Computed values

Formula & Symmetry & Case & Theory & Remark & Result & experiment \\
\hline
orthorhombic IrSbP & P21212, No. 18 & - & r²SCAN+rVV10 & - & V/N 19 Å³ per atom & - \\
hexagonal Mg2PtSi & P63/mmc, No. 194 & - & PBEsol & - & electron–phonon coupling constant times mean square phonon energy 150 meV²; ω_log 17.2 meV & - \\
hexagonal LuHS & P63/mmc, No. 194 & - & r²SCAN+D4 & - & electron effective mass m* 0.46 m_0 & - \\
orthorhombic CaNi5Ge3 & Cmcm, No. 63 & - & r2SCAN & - & ΔHf -0.4 eV per atom & - \\
Li2OsSi & P4/nmm & - & r2SCAN & - & V/N 13 Å³ per atom & - \\
rhombohedral Ti3Nb2N5 & R-3m, No. 166 & under +3.6% shear between [11-20] and [0001] & PBEsol & - & theoretical bandgap energy 0.0 eV & - \\
hexagonal WMoS4 & P-6m2, No. 187 & - & HSE06+D3 & - & theoretical minimum direct energy gap 2.08 eV; theoretical electronic band gap Eg with SOC included 1.19 eV; theoretical density 6.76 g cm⁻³; formation energy ΔEcp relative to the most competing phases 0 meV/atom & WMoS4 (alloy, P63/mmc): smallest direct gap = 1.92 eV (80 K, reflectance), band gap = 1.4 eV (photoluminescence at ambient conditions) \\
TlMoCl6 & R-3m & - & r²SCAN+U+rVV10 & the magnetic order is undecided & magnetic moment 0.1 Bohr magnetons per atom & - \\
monoclinic HgZn4S3Se2 & Cm, No. 8 & biaxial ε∥ = -2%, (0001) plane & Stillinger-Weber (force field) & - & strain energy per atom 6.333 meV/atom; mean in-plane stress σ∥ (positive = tensile) -2.281 GPa & - \\
monoclinic NbNS & P21/m, No. 11 & - & r²SCAN+rVV10 & - & E_exf per unit area 20.8 meV/Å² & - \\
trigonal BeZnS2 & P3m1, No. 156 & uniaxial strain ε = +1% along [0001] & rSCAN & - & V/N 17 Å³ per atom & - \\
orthorhombic ZnIn2Se4 & Aem2, No. 39 & biaxial ε∥ = -2.4%, (001) plane & SCAN & - & hole effective mass mh* harmonically averaged over directions 0.267 m_0 & - \\
zinc-blende AlP & - & uniaxial strain ε = -1% along [001] & PBEsol & doubtful: the result may have an error that comes from the set-up or the analysis & electron effective mass m* 0.33 m_0 & - \\
monoclinic CoFeSe4 & P2/m, No. 10 & double counting: fixed, kelvin: 600 & PBEsol+DMFT at 600 K with a fixed double counting, paramagnetic & - & Eg (DMFT, paramagnetic) 0.0 eV; mass renormalisation factor within DMFT 2.0; Sommerfeld coefficient γ per formula unit from DMFT 19.2 mJ/(mol K²); maximum persistent local moment μ_loc (one Cartesian component, paramagnetic DMFT) 0.7 Bohr magnetons; largest equal-time local moment along one axis in DMFT 1.58 Bohr magnetons & - \\
monoclinic MoTcZn & C2/m, No. 12 & ISPIN = 1 & r2SCAN & - & theoretical density 9.70 g cm⁻³; cohesive energy (E_coh) 4.39 eV per atom; density of states at the Fermi energy 0.682 per eV per atom & - \\
hexagonal Sc3Ir3SnP2 & P-62m, No. 189 & - & r2SCAN & - & theoretical density 10.03 g cm⁻³; formation energy ΔEcp relative to the most competing phases 10 meV/atom; cohesive energy (E_coh) 5.99 eV per atom; density of states at the Fermi energy 0.33 per eV per atom & - \\
Cu3Au-type Pt3In & - & biaxial ε∥ = -1.5%, (001) plane & r2SCAN & - & basal-plane ρλ 9.278 10⁻¹⁶ Ω m²; ρ0λ along c 10.22 10⁻¹⁶ Ω m²; strain energy per atom 6.283 meV/atom; mean in-plane stress σ∥ (positive = tensile) -4.179 GPa & - \\
monoclinic GaAl2P2As & Cm, No. 8 & - & PBEsol+D3 & doubtful: it includes the strain energy of another functional's geometry & ΔHf -0.5 eV per atom & - \\
altaite (PbTe) & - & uniaxial strain ε = +1.2% along [001] & GW (G0W0@PBE) & - & theoretical bandgap energy 1.1 eV & unstrained PbTe (Fm-3m): band gap = 0.29 eV (powder, diffuse reflectance) \\
CsPaB2O6 & Pmn21 & - & HSE06 & - & theoretical bandgap energy 5.2 eV & - \\
HfZrTi2Nb2N6 & C2 & - & PBEsol & - & V/N 11 Å³ per atom & - \\
CuCo3Se4 & I-42m & double counting: fixed, kelvin: 600 & PBEsol+DMFT at 600 K with a fixed double counting & - & magnetic-ion share of the DMFT DOS at the gap edge where that share is smaller (0 if gapless or if a wide band sets the gap) 0.0 %; site-averaged persistent magnetic moment μ_Co in DMFT 1.3 Bohr magnetons & - \\
MgIBr & R3m & - & AMSET in r²SCAN with spin-orbit coupling & - & AMSET thermopower at room temperature for 10¹⁹ cm⁻³ hole doping 343 uV/K & - \\
trigonal Cs2NiP & P-3m1, No. 164 & - & r²SCAN+rVV10 & - & ΔHf -0.3 eV per atom & - \\
tetragonal KNa3Mg4Sb4 & I4mm, No. 107 & - & PET-OMAD-S (machine-learned potential) & - & compression modulus 26 GPa & - \\
trigonal Ho2O3 & P-3m1, No. 164 & - & r2SCAN & - & ΔHf -3.9 eV per atom & Ho2O3 (C-type cubic (bixbyite), Ia-3): formation enthalpy = -1900 kJ/mol (298 K) \\
trigonal CaMgNH & P3m1, No. 156 & - & r2SCAN & - & ΔHf -0.8 eV per atom & - \\
trigonal V2C & P-3m1, No. 164 & - & r²SCAN+rVV10 & - & V/N 11 Å³ per atom & V2C (Pbcn): volume = 10.99 Å³/atom (diffraction) \\
cubic K2PdPb & Fm-3m, No. 225 & - & HSE06 with spin-orbit coupling & - & HSE06+SOC band gap 0.00 eV; topological gap (HSE06) 0.00 eV & - \\
SnSi3 & P-4m2 & - & PBEsol & doubtful: the gap is so narrow that the bands may be crossed or inverted & theoretical bandgap energy 0.1 eV & - \\
pyrite-type CuS2 & - & selenium incorporated on the sulfur sublattice, doped with 12.5% selenium & optB88-vdW & - & density of states within about 0.4 eV of the Fermi energy 0.557 states/eV per atom & - \\
zinc-blende GaSb & F-43m & +2.25% uniaxial strain along [111] & PBEsol & - & G_VRH 30.12 GPa; Hill Young's modulus EH 74.90 GPa; strain energy per atom 3.788 meV/atom; applied uniaxial stress (σ > 0 for tension) 2.033 GPa; Poisson's ratio (Hill) 0.243; longitudinal acoustic velocity (polycrystalline average) 4.016 km s⁻¹ & unstrained GaSb (F-43m): Poisson's ratio = 0.248 (isotropic average of measured elastic constants), longitudinal speed of sound = 4.26 km/s (298 K); unstrained GaSb (sphalerite, F-43m): Young's modulus = 76 GPa; unstrained GaSb (zincblende, F-43m): shear modulus = 35.4 GPa (isotropic polycrystal average) \\